Calculated properties

half-Heusler TaFeSb (space group F-43m); GW (G0W0@PBE); calculated band gap: 0.58 eV; vs measured: band gap = 0.53 eV (room-temperature FTIR reflectance)
CaF2 (space group Fm-3m), uniaxially strained by +0.5% along [001]; r2SCAN meta-GGA; calculated band gap: 8.03 eV; vs measured: unstrained CaF2 (fluorite, Fm-3m): band gap = 12.2 eV (low temperature)
(001)-oriented γ-LiAlO2 surface, 14.1-Å-thick slab; DFT (PBEsol); calculated band gap: 3.90 eV
HfZr3C4 (space group Pm-3m); rev-vdW-DF2; calculated band gap: 0.00 eV
CaDyScSe4 (space group P2/m); r2SCAN+rVV10 (remark: 4f levels left out); calculated band gap: 1.38 eV
Tl2Zn3Ga4S12 (space group I-4); HSE06 hybrid DFT; calculated band gap: 2.46 eV
alpha-quartz BeF2; DFT (PBE); calculated band gap: 8.27 eV
β-NaN3; PBE0@PBE; calculated band gap: 6.07 eV
KNiFeF6 (space group P42/mmc); r2SCAN meta-GGA; calculated band gap: 1.36 eV
Pb6CdTeO10 (space group C222_1); r2SCAN meta-GGA; calculated band gap: 2.57 eV
AgNbCl6 (space group R-3); G0W0 with spin-orbit coupling; calculated band gap: 2.59 eV
SrCAs2 (space group R-3m); DFT-LDA; calculated band gap: 0.72 eV
Sc2Zr3Pt3 (space group P6_3/mcm); r2SCAN meta-GGA; calculated band gap: 0.00 eV
Na7Pd4As (space group P4/mmm); r2SCAN meta-GGA; calculated band gap: 0.00 eV
Sr4N2IBr (space group R-3m); HSE06 hybrid DFT; calculated band gap: 2.88 eV
cubic perovskite RbMgF3 (space group Pm-3m), start: r²SCAN; GW (G0W0@r2SCAN); calculated band gap: 12.23 eV
SrCd2As2 (space group P-3m1); HSE06 hybrid DFT; calculated band gap: 0.87 eV
ScC2O3 (space group C2/m); HSE06 hybrid DFT; calculated band gap: 3.14 eV
BaY2PdO5 (space group P4/mbm); DFT (PBE); calculated band gap: 2.06 eV
Ca2HfO4 (space group P2_1/c); HSE06 hybrid DFT; calculated band gap: 6.02 eV
RbLuW2O8 (space group C2/c); an optimally tuned hybrid with spin-orbit coupling; calculated band gap: 5.72 eV
ScMgNiIn (space group F-43m); r2SCAN meta-GGA; calculated band gap: 0.00 eV
Ba6Sn2C (space group Fm-3m); r2SCAN meta-GGA; calculated band gap: 0.00 eV
AlBNAs (space group R3m), biaxial ε∥ = -3%, (0001) plane; HSE06+D3(BJ); calculated band gap: 0.35 eV